Calculations on chalcopyrite BeGeN2 with PET-OMAD-S (machine-learned potential) yield an average volume per atom of 9.2 Å³/atom.
Calculations on Nb6Mo5Co (space group Immm, #71) with r²SCAN yield an average volume per atom of 16.4 Å³/atom.
With r²SCAN, we obtain for PdAuGe2 (space group P-3m1, #164) an average volume per atom of 18.0 Å³/atom.
With r²SCAN, we obtain for Ti8Pb (space group I4/mmm, #139) an average volume per atom of 18.0 Å³/atom.
Calculations on ZrTi2S2Se4 (space group C2, #5) with rVV10 yield an average volume per atom of 22.8 Å³/atom.
Calculations on La2Sb (space group P4/nmm, #129) with r2SCAN+rVV10 yield an average volume per atom of 32.9 Å³/atom. Experimentally, La2Sb (I4/mmm) has a volume of 32.32 Å³/atom (diffraction).
With r²SCAN, we obtain for MgNi (space group P4/mmm) an average volume per atom of 13.7 Å³/atom.
With r²SCAN, we obtain for Sr4Sn11ReO16 (space group P1, #1) an average volume per atom of 18.5 Å³/atom.
Calculations on LaCuAlGa2 (space group Fmm2) with r²SCAN yield an average volume per atom of 19.2 Å³/atom.
Calculations on ordered SiTe0.5S0.5 (space group P21, #4) with r2SCAN+rVV10 yield an average volume per atom of 25.7 Å³/atom.
With MS-PBEl, we obtain for Ti6Al2O (space group Fm-3m, #225) an average volume per atom of 15.2 Å³/atom.
With MS-B86bl, we obtain for CrO (space group P42/mmc, #131) (remark: not the ground state) an average volume per atom of 11.9 Å³/atom.